First-principles data

Within r²SCAN, Zr₃MnRh₂ (P4/mmm, tetragonal) is found to have a volume dependence of the magnetic moment, ∂ln m/∂ln V of 1.36 and a bulk modulus (K) of 132 GPa. lead(II) oxide (Imm2, orthorhombic) was studied in r²SCAN+rVV10, where its splitting of the top two valence bands equals 0.50 eV. Within r²SCAN+rVV10, Si substituting for P in BaMnP2S8 (P-3) (1 in 6) is found to have a M_tot per cell of 8 μ_B and a max. atomic spin moment m_s of 3.110 μ_B. C₁₄H₇N₄O₁₂Rb (P1̄, triclinic) was studied in r²SCAN+rVV10, where its valence band effective density of states N_v at 300 K equals 1.3e+21 cm^-3 and its splitting of the top two valence bands equals 0.05 eV. Within r²SCAN, a (101̄2)-oriented surface of TmTaB₄ (P6/mmm, hexagonal) is found to have an E_surf of 2.7 J/m^2. Sc₁₂TiIn₃ (P4/mmm, tetragonal) was studied in r²SCAN, where its magnetic moment at the Ti site equals -1.16 μ_B. Within GGA-PBEsol, B19 TiAu (Pmma, orthorhombic) is found to have a cell volume per atom of 16 Å³ per atom. In experiments on TiAu (Pm-3m), the volume is 17.23 Å³/atom (diffraction). zinc cadmium thiocyanate (I4̄, tetragonal) was studied in r²SCAN, where its K_0 equals 9 GPa.